DFT results

Calculations on Pt7Sb (Fm-3m) with r2SCAN yield a mass density of 19.40 g/cc, an E_coh of 5.39 eV atom⁻¹ and a density of states at the Fermi energy of 1.17 per eV per atom. Calculations on LiRh2Ge (Fm-3m) with r2SCAN yield a mass density of 9.42 g/cc, a decomposition energy (negative if stable) of -200 meV/atom, an E_coh of 4.76 eV atom⁻¹ and a density of states at the Fermi energy of 0.25 per eV per atom. With PBEsol, we obtain for AlPO4 (I-4) (at 8 GPa) a volume per atom of 11.6 Å3/atom. Experimentally, AlPO4 (P3121) at ambient pressure has a volume of 12.89 Å³/atom (diffraction). Calculations on CuI (C2/m) with a learned potential, which relaxed it where DFT didn't yield a MLIP-optimized volume of 26.69 Å3/atom, a formation energy of the structure optimised solely with a machine-learnt potential of -0.285 eV atom⁻¹ and an energy above hull after MLIP-only relaxation of 34 meV/atom. With PBEsol, we obtain for alpha-Sn (Fd-3m) (biaxially strained by -3% in the (001) plane, cell otherwise fixed) a calculated Eg of 0.00 eV. Experiment gives unstrained Sn (α, Fd-3m) a band gap of 0.0 eV (300 K). Calculations on ZnSiN2 (P3m1) (under biaxial strain of +1% in the (10-10) plane) with PBE yield a volume per atom of 10.9 Å3/atom. Calculations on Tl2Cr2O7 (I4_1/a) with r2SCAN+U yield a mass density of 8.37 g/cc, a decomposition energy (negative if stable) of 78 meV/atom and a density of states at the Fermi energy of 0.03 per eV per atom. Experimentally, Tl2Cr2O7 (phase not stated) has a density of 5.572 g/cm³ (293 K). Calculations on Cd2SiO4 (Fddd) with r2SCAN+rVV10 yield a calculated Eg (direct) of 2.28 eV.